DFT results

| crystal | space group | case | method | remark | result | measured |
|---|---|---|---|---|---|---|
| In2La5Ba | P4/mmm | - | r2SCAN+rVV10 | - | volume 33 Å³ per atom | - |
| InGa2AlAs4 | P-4m2 | on the lattice of InGa2AlP4 | SCAN | - | calculated smallest direct gap 1.360 eV | - |
| VHf2N3 | Immm | - | DFT-r2SCAN | - | magnetic moment 0.4 μB per atom | - |
| Na4Fe3O8 | P212121 | - | r2SCAN+U | - | volume 11 Å³ per atom | - |
| Sr2AsBr | R-3m | - | DFT-PBEsol | - | lowest optical phonon at the zone centre (negative if imaginary) 66.94 cm⁻¹; mean electronic relative permittivity 6.097; mean lattice thermal conductivity at 300 K 1.607 W/(m K); lattice thermal conductivity across the c axis at 300 K 1.879 W/(m K); lattice thermal conductivity along the c axis at 300 K 1.064 W/(m K); mean lattice thermal conductivity at 300 K with a single isotope of each element 1.614 W/(m K) | - |
| CuTe2 | Pnnm | - | a learned potential, harmonic, on a structure that the potential relaxed and DFT didn't | - | lowest optical phonon at Γ (negative if imaginary) by a learned potential 43 cm⁻¹; highest phonon at Γ without the LO shift by a learned potential 182 cm⁻¹; lowest phonon among the waves that double the cell (negative if imaginary) by a learned potential 27 cm⁻¹; most imaginary phonon (negative, or 0 if there is none) by a learned potential 0 cm⁻¹; top of the phonon spectrum by a learned potential 182 cm⁻¹; mean phonon frequency by a learned potential 101 cm⁻¹ | - |
| NiV3N | Cmcm | - | DFT-PBE | - | density 6.65 g/cm³; energy above competing phases 83 meV/atom; cohesive energy 5.84 eV/atom; states at Fermi level 1.12 per eV per atom | - |
| WSi2N4 | P6_3/mmc | - | DFT-PBE | - | formation energy -0.9 eV per atom | - |
| TlKBr2 | Amm2 | - | r2SCAN+rVV10 | - | shear modulus 8 GPa; Young's modulus 22 GPa | - |
| BaSe3 | P-42_1m | - | r2SCAN+rVV10 | - | magnetic moment 0.0 μB per atom | - |
| Ti2MoHfO8 | Cmmm | - | CHGNet 0.3.0 (machine-learned potential) | - | volume 12 Å³ per atom | - |
| wurtz-stannite GaCd2AgSe4 | - | - | HSE06+D3 | - | calculated least direct gap 1.60 eV; density 5.76 g/cm³; energy above competing phases 1 meV/atom | band gap 1.7 eV (293 K, optical absorption edge); GaCd2AgSe4 (orthorhombic wurtzite superstructure): density 5.763 g/cm³ (calculated from lattice parameters) |
| AlK4RbO4 | Pmmn | - | DFT-r2SCAN | - | density 2.85 g/cm³; cohesive energy 3.73 eV/atom | - |
| α-MgH2 | - | - | HSE03 | - | calculated smallest direct gap 5.528 eV | - |
| Ba2NO6H3 | P-62m | - | r2SCAN+rVV10 | without LO-TO splitting | highest zone-center phonon 3765 cm⁻¹ | - |
| spinel MgRh2O4 | Fd-3m | - | r2SCAN+U | - | calculated band gap 1.6 eV | - |
| Li2BeF4 | Fd-3m | - | DFT-r2SCAN | - | calculated least direct gap 10.12 eV | - |
| Ba2SbTe | P2_1/c | - | DFT-HSE06 | - | calculated band gap 1.1 eV | - |
| rock-salt HfN | - | pressure: 3 GPa | DFT-PBEsol | - | lattice constant a 4.475 Å; density 14.26 g/cm³; mean distance to the nearest neighbour 2.238 Å; shortest distance from N to its first shell of neighbours 2.238 Å; longest distance from N to its first shell of neighbours 2.238 Å; change in volume -1.000 % | HfN (Fm-3m) at ambient pressure: a = 4.525 Å, density 13840 kg/m³ |
| Bi3SbBrCl3 | C2/m | - | DFT-HSE06 | - | calculated least direct gap 0.96 eV | - |
| L12 Al3Sc | Pm-3m | (110) in-plane biaxial strain of -4.5% | DFT-PBEsol | - | phonon-limited resistivity at 300 K 6 μΩ cm | - |
| Mn2MgCaGe2 | P4mm | - | DFT-r2SCAN | - | largest atomic moment 3.76 μB; magnetisation 0.00 T; size of the spin polarisation at Fermi level 0.0 %; lead of parallel spins over the best other order -234.3 meV per magnetic atom | - |
| CdCl2 | R-3m | at 6 GPa | PBE+D3(BJ) | - | calculated band gap 3.4 eV | CdCl2 (R-3m) at ambient pressure: band gap 6.4 eV (single crystal, near-normal-incidence reflectance) |
| Ce4O4Br3 | I4/mmm | - | r2SCAN+rVV10 | - | volume 21 Å³ per atom | - |